- BaAlBrCl4 in C2/m: r2SCAN+rVV10 E_f -2.18 eV/atom
- Cd2SnSiAs4 in I-4: r2SCAN+rVV10 volume 25.8 Å^3/atom
- CoMnCr4Se8 in F-43m: r²SCAN (remark: not the ground state) volume 21.2 Å^3/atom
- V6GaAl5 in Immm: r²SCAN K0 113 GPa
- ilmenite-type LiAsO3: AFQMC on cohesion (with the RPA's size correction) cohesive energy from auxiliary-field quantum Monte Carlo 4.372 eV/atom, proportion of the cohesion energy arising from correlation effects 50 %
- BaAg2Ga in R-3m: r²SCAN near-Fermi-level density of states (DOS, window half-width ≈ 0.4 eV) 0.515 states/eV per atom
- Sr2LaPt9 in R-3m: r²SCAN CIELAB lightness L* 81, redness (a*) 0.00, CIELAB b* 4, chroma in the CIE L*a*b* colour space 4
- ScZrFe4 in F-43m: r²SCAN D(EF) 0.34 per eV per atom
- V4FeGe3 in I4/mcm: r²SCAN Ge 4p electron count per atom (filled states) 3.2, occupied Ge 4p band centre relative to EF -3.87 eV
- AgSnO(AsO4) in C2/c, Al_Sn: r2SCAN with HSE06 band edges (remark: further charges may be stable) E(0/-1) - E_VBM 1.27 eV, E_CBM - E(0/-1) 1.03 eV
- AgNiPuO6 in P-31c: r2SCAN+U computed band gap including spin-orbit coupling 0.00 eV
- ordered Sc0.6Al0.4N in R-3m: GGA-PBEsol wavenumber of the lowest-lying optical phonon at the Brillouin zone centre (negative if imaginary) 121.8 cm-1
- InGaZnO4 in P2/m, nearest-neighbor F_O–H_i pair, ordered alloy: HSE pairing energy (energy released on pairing) for EF at the VBM -0.09 eV, pairing energy (energy released on pairing) for EF at midgap -0.09 eV, pairing energy (energy released on pairing) for EF at the CBM -0.09 eV, pairing energy (energy released on pairing) for neutral defects -0.09 eV
- ZrTi2Co3 in P4/mmm: r²SCAN real permittivity ε′ at 633 nm 11, dielectric loss factor ε″ at 633 nm wavelength 20
- CaCuF4 in I41/a: r²SCAN volume 12.7 Å^3/atom [experimental value: CaCuF4 (I4/mcm): volume = 12.43 Å³/atom (diffraction)]
- Ba3PdBi2 in Pnma: r2SCAN+rVV10 shifted to the HSE06 gap computed optical absorption onset relative to Eg 0.12 eV, E_onset (direct absorption, α = 10/μm) 1.49 eV, linear absorption coefficient (direct transitions, 589 nm) 39 per μm, η_max of an ideal 0.5 μm thick solar cell (direct transitions only) 18.4 %
- AgAuNb2S4 in P-3m1: r²SCAN bulk resistivity times mean free path along the axis where the product is largest 384 ×10⁻¹⁶ Ω m²
- Ta2CrRu in P4/mmm: optB88-vdW near-Fermi-level density of states (DOS, window half-width ≈ 0.2 eV) 0.377 states/eV per atom, Fermi-surface average of vF 3.827 10⁵ m/s
- Ba4Sc3UO12 in Im-3m: r²SCAN volume 14.9 Å^3/atom
- ordered W0.25Mo0.75 in Cmmm: r²SCAN G-modulus 136 GPa, Young's modulus (Y) 352 GPa, Poisson's ratio (μ) 0.29, calculated density 12.5 g/cm3, hydrostatic bulk modulus 284 GPa, elastic anisotropy index Aᵁ 0.16
- a-Si58C19O7H16 (at.%, mass density 2.481 g cm⁻³): r2SCAN+rVV10 (remark: a learned potential made the glass; this method failed its lab check; its conductivities tend to be low) Allen–Feldman thermal conductivity κAF at T = 100 K 0.395 W/(m·K), Allen–Feldman thermal conductivity κAF at T = 150 K 0.552 W/(m·K), Allen–Feldman thermal conductivity κAF at T = 200 K 0.651 W/(m·K), Allen–Feldman thermal conductivity κAF at T = 250 K 0.714 W/(m·K), Allen–Feldman thermal conductivity κAF at T = 400 K 0.806 W/(m·K), Allen–Feldman thermal conductivity κAF at T = 500 K 0.833 W/(m·K)
- α-EuB2O4: r²SCAN root mean square displacement (RMSD) of O along the crystallographic a axis at 298 K 0.083 Å, RMS atomic displacement (O, b axis, 298 K) 0.081 Å, rms displacement of O along c at 298 K 0.155 Å
- Na2CaGe6O14 in C2: r²SCAN energy above the convex hull 11 meV per atom, crystal binding energy relative to isolated atoms 4.95 eV/atom, calculated density 4.42 g/cm3
- Cs3NdCl6 in Pbcm: r2SCAN+rVV10 (remark: 4f levels left out) energy above the convex hull 7 meV per atom, calculated density 3.54 g/cm3
- Mg3Al2Si3O12 garnet, V_Mg: r2SCAN with HSE06 band edges (remark: further charges may be stable) number of unpaired electrons (q = +2) 0.00, number of unpaired electrons (q = 0) 0.00, number of unpaired electrons (q = -1) 1, number of unpaired electrons (q = -2) 0.00
- FeCo2B in Pnma, T = 300 K: r²SCAN cubic anharmonic force as a percentage of the harmonic force at classical thermal displacements 15, four-phonon percentage of the total scattering rate of heat-carrying phonons 6, percentage contribution of tunneling to thermal conductivity 2
- Al2(HPO3)3·4H2O in P21: HSE computed band gap 7.80 eV
- ScTa2N (112) in I4/mmm: r²SCAN surface energy σ 2.19 J/m²
- ScPt2Sn in P63/mmc: r²SCAN (remark: metallic, and in good metals electrons carry most of the heat) carrier thermal conductivity at 300 K according to the Wiedemann–Franz law 39 W/(m·K), Pugh's ratio B/G 3.03, longitudinal wave velocity 4.30 km/s, transverse elastic wave velocity vt 2.06 km/s, average sound speed v_avg 2.32 km/s, Debye temperature (ΘD) 260 K, glass limit of κ_lat 0.67 W/(m·K)
- Ba2YCr3O7 in Pmmm: r2SCAN+U Pugh's ratio B/G 1.63, longitudinal wave velocity 6.56 km/s, transverse elastic wave velocity vt 3.81 km/s, average sound speed v_avg 4.22 km/s, Debye temperature (ΘD) 528 K, glass limit of κ_lat 1.4 W/(m·K)
- SrCaCu3 in Cmcm: r²SCAN abs(CQ) for Ca 0.925 MHz, highest ν_NQR(Ca) 0.198 MHz
- NaSr2Fe2N3 in C2/c, -1.5% uniaxial strain parallel to [100]: GGA-PBEsol largest local magnetic moment (spin contribution) 1.870 μ_B, energy difference ΔE with respect to the unstrained lattice 0.638 meV per atom, uniaxial stress σ (positive in tension) -0.832 GPa